How well do first-principles methods describe HgSO4 (Pmn21)?

Heat capacity at 300 K
- lab: 102.3 J/(mol K) (heat capacity, 298 K)
- lab: 102.2 J/(mol K) (heat capacity, 298.15 K)
- calculated, r2SCAN meta-GGA: 103.9 J/(K mol HgSO4)
- calculated, DFT (PBEsol): 106 J/(K mol HgSO4)
- calculated, PET-OMAD-S (machine-learned potential): 104.9 J/(K mol HgSO4)

Entropy at 300 K
- lab: 136.4 J/(mol K) (standard entropy, 298 K)
- lab: 140 J/(mol K) (standard entropy, 298 K)
- lab: 140 J/(mol K) (standard entropy, 298 K)
- lab: 32.6 cal/(mol K) (standard entropy, 298 K)
- calculated, PET-OMAD-S (machine-learned potential): 142.6 J/(K mol HgSO4)
- calculated, DFT (PBEsol): 142.6 J/(K mol HgSO4)
- calculated, r2SCAN meta-GGA: 138.5 J/(K mol HgSO4)

Band gap
- lab: 4.13 eV (298 K, UV-Vis-NIR transmittance)
- calculated, DFT (PBE): 1.44 eV
- calculated, revPBE+D3: 1.49 eV
- calculated, vdW-DF2: 1.07 eV
- calculated, r2SCANh: 2.94 eV
- calculated, optB88-vdW: 1.38 eV
- calculated, HSE06 hybrid DFT: 3.22 eV
- calculated, mBJ: 3.67 eV
- calculated, MS2: 1.65 eV
- calculated, DFT-LDA: 1.47 eV
- calculated, HSEsol: 3.14 eV
- calculated, PBE0: 3.97 eV
- calculated, DD-r2SCANH with spin-orbit coupling: 4.48 eV
- calculated, DFT (PBEsol): 1.47 eV
- calculated, r2SCAN meta-GGA: 1.99 eV

Density
- lab: 6.47 g/cm³ (orthorhombic, 298 K)
- lab: 6.5 g/cm³ (orthorhombic, calculated from X-ray cell)
- lab: 6.49 g/cm³ (orthorhombic, experimental density)
- calculated, DFT (PBEsol): 6.392 g/cm³
- calculated, r2SCAN meta-GGA: 6.39 g/cm³
- calculated, DFT (PBE): 5.875 g/cm³
- calculated, HSE06 hybrid DFT: 6.24 g/cm³
- calculated, HSE06+D3: 6.5 g/cm³
- calculated, r2SCAN+D4: 6.48 g/cm³
- calculated, r2SCANh: 6.44 g/cm³
- calculated, r2SCAN+rVV10: 6.53 g/cm³
- calculated, PBE+D3(BJ): 6.238 g/cm³

Formation energy
- lab: -707.4 kJ/mol, or -1.222 eV/atom (formation enthalpy, powder, standard thermochemical table)
- lab: -166.6 kcal/mol, or -1.204 eV/atom (formation enthalpy, 291 K)
- calculated, DFT (PBEsol): -1.104 eV/atom
- calculated, HSE06 hybrid DFT: -1.071 eV/atom
- calculated, PBE0: -1.078 eV/atom
- calculated, r2SCAN+D4: -1.175 eV/atom
- calculated, vdW-DF-cx: -1.06 eV/atom
- calculated, HSE06, corrected for spin-orbit coupling: -1.062 eV/atom
- calculated, optB88-vdW: -1.08 eV/atom
- calculated, PET-OMATPES (a learned potential that was trained on r2SCAN), at its own relaxed structure and not DFT's: -1.116 eV/atom
- calculated, SevenNet-l3i5 (machine-learned potential): -1.006 eV/atom
- calculated, MACE-MPA-0 (a learned potential that was trained on PBE), at its own relaxed structure and not DFT's: -0.948 eV/atom
- calculated, DFT-LDA: -1.324 eV/atom
- calculated, DFT (PBE): -0.987 eV/atom
- calculated, r2SCAN meta-GGA: -1.135 eV/atom
- calculated, r2SCAN+rVV10, corrected for spin-orbit coupling: -1.179 eV/atom

Volume
- lab: 12.65 Å³/atom (diffraction)
- lab: 12.59 Å³/atom (diffraction)
- calculated, DFT-LDA: 12.2 Å³/atom
- calculated, PBE+D3(BJ): 13.16 Å³/atom
- calculated, B3LYP: 13.69 Å³/atom
- calculated, r2SCAN meta-GGA: 12.85 Å³/atom
- calculated, HSE06 hybrid DFT: 13.16 Å³/atom
- calculated, BLYP: 15.47 Å³/atom
- calculated, MACE-MPA-0 (a learned potential that was trained on PBE), at its own relaxed structure and not DFT's: 13.8 Å³/atom
- calculated, DFT (PBEsol): 12.84 Å³/atom
- calculated, HSE06+D3: 12.63 Å³/atom
- calculated, PBE0: 13.12 Å³/atom
- calculated, DFT (PBE): 13.97 Å³/atom
- calculated, rev-vdW-DF2: 13.03 Å³/atom
- calculated, optB86b-vdW: 12.97 Å³/atom
- calculated, PET-OMATPES (a learned potential that was trained on r2SCAN), at its own relaxed structure and not DFT's: 12.79 Å³/atom